Simulation summary

formula; symmetry; system; theory; remark; calculated minimum direct band gap [eV]; lab value
tetragonal copper zinc germanium selenide; I-4; in the Cu2ZnSnSe4 lattice; HISS+SOC; -; 1.191; unstrained Cu2ZnGeSe4 (I-4): band gap = 1.38 eV (powder, diffuse reflectance)
monoclinic ZnN6; C2; -; AM05; -; 3.819; -
delafossite CuScO2; R-3m; -; DD-PBE0; -; 3.655; optical gap = 3.88 eV (3-layer polytype, powder, UV-vis absorption spectra)
(010) orthorhombic Zn3STe2 surface; Imm2; 12.4-Å-thick slab; HISS; -; 2.666; -
calcium ferrite-type CaAl2O4; -; -1.5% biaxial strain parallel to (001); r²SCANh; -; 6.311; -
monoclinic SnGeSTe; Pm; -; r²SCAN0; -; 1.733; -
cubic LaRa2PO6; Fm-3m; -; optB88-vdW; -; 4.370; -
monoclinic Cd3MgSeSTe2; Cm; -; HSE06; -; 1.721; -
rhombohedral ordered Zr0.75Ti0.25Se2; R-3m; 2D form, 2 monolayers; r²SCAN; -; 0.342; -
In4S4TeSe; Imm2; -; GGA-PBEsol; -; 1.518; -
tetragonal ordered In0.75Ga0.25Sb; I-42m; -; HSEsol+SOC; doubtful: the gap is so narrow that the bands may be crossed or inverted; 0.016; -
cubic GaAgFr2F6; Fm-3m; -; GGA-PBEsol; -; 2.490; -